At the DFT (r2SCAN) level, tetragonal LiLa₂Pt₄Ge₃ (space group P4̄m2) shows an absolute value of the nuclear quadrupole coupling constant of lanthanum of 27.3 MHz and a highest nuclear quadrupole resonance frequency of lanthanum of 5.84 MHz.

According to r2SCAN+rVV10, melt-quenched amorphous SiC:H (29 at.% Si, 42 at.% C and 29 at.% H, 2.034 g/cc) (remark: a learned potential made the glass) has a minimum thermal conductivity κ_min at 300 K from the Cahill model of 1.5 W/(m K), a Cahill-Pohl minimum thermal conductivity at high temperature of 2.2 W/(m K), a P-wave velocity V_P of 8.60 km s⁻¹ and a shear sound velocity of 5.36 km s⁻¹.

According to DFT (PBEsol), orthorhombic KNaMgZnP₂ (space group Pmm2) (remark: doubtful) has an average high-frequency dielectric constant of 7.819 and an orientationally averaged refractive index in the long-wavelength limit of 2.796.

At the HISS level, MgCd2Zn2O5 (space group R3m) (+2% biaxial strain in the (10-10) plane, other dimensions held) shows a calculated E_gap of 2.6 eV.

At the r2SCAN+rVV10 level, orthorhombic C₈H₇IO₄ (space group Fdd2) shows an average Bader volume of C of 8.9 Å^3, an average Bader volume of H of 6.4 Å^3, an average Bader volume of O of 16.2 Å^3 and an average Bader volume of I of 43.7 Å^3.

At the DFT (r2SCAN) level, orthorhombic LaRuIn₄ (space group Pmma) shows an average QTAIM charge of La of 1.39 e, an average QTAIM charge of Ru of -0.98 e and an average QTAIM charge of In of -0.10 e.

At the r2SCAN+rVV10 level, monoclinic B₃N₃H₂ (space group P2₁/m) shows an energy relative to the most stable decomposition products of 73 meV atom⁻¹.

At the DFT (r2SCAN) level, orthorhombic ZnGaAsS (space group Pmn2₁) shows an atomic volume of 21 Å3/atom.

According to DFT (r2SCAN), Ba3HoRu2O9 (space group P63/mmc) has an average frequency weighted by the Ba partial VDOS of 91 cm⁻¹, an average frequency weighted by the Ho partial VDOS of 152 cm⁻¹, an average frequency weighted by the Ru partial VDOS of 268 cm⁻¹ and an average frequency weighted by the O partial VDOS of 383 cm⁻¹.

When unstrained LiO (P63/mmc) is measured, the optical gap is 3.0 eV (powder, 295 K, UV/Vis diffuse reflectance). According to QSGW, hexagonal LiO (space group P6₃/mmc) ((101̄0)-plane biaxial strain: -3%) has a calculated E_gap of 7.6 eV.

According to r2SCAN+rVV10 with HSE06 band edges, NdB₆ (111)/CsCuO (110) (remark: this method failed a lab check: a barrier's change between two metals on one substrate; 4f levels left out) has an electron injection barrier of 1.52 eV and a hole injection barrier of 0.67 eV.

According to hybrid DFT (HSE06), cubic LiGdAuIn (space group F4̄3m) has a calculated minimum vertical gap between the valence and conduction bands of 0.43 eV and a calculated E_g^SOC of 0.23 eV.

At the r2SCAN+rVV10 with HSE06 band edges level, a hydrogen interstitial defect (Hᵢ) in berndtite (SnS₂) (space group P3̄m1) (remark: further charges may be stable) shows a number of unpaired electrons in the +1 charge state of 0.00 and a number of unpaired electrons in the 0 charge state of 1.

According to r2SCAN+rVV10, RbF (100) with a BaMoO₃ (100) overlayer has a minimum interfacial distance of 2.17 Å and an interfacial dipole energy of 2.40 eV.

At the DFT (r2SCAN) level, Y3AgAl3Ge2 (space group P-62m) shows an absolute value of the nuclear quadrupole coupling constant of aluminum of 3.35 MHz, a highest nuclear quadrupole resonance frequency of aluminum of 0.930 MHz, an electric field gradient V_zz at Ge of -9.81 ×10²¹ V/m², an electric field gradient asymmetry η at the germanium nucleus of 0.00, an absolute value of the nuclear quadrupole coupling constant of germanium of 46.5 MHz and a highest nuclear quadrupole resonance frequency of germanium of 7.75 MHz.

According to DFT (r2SCAN), hexagonal Sr₂Ca₃Ga₅Si₅ (space group P6̄m2) has a real part ε_1 of the complex permittivity for 633 nm light of 11 and an imaginary part of the dielectric constant at a wavelength of 633 nm of 7.5.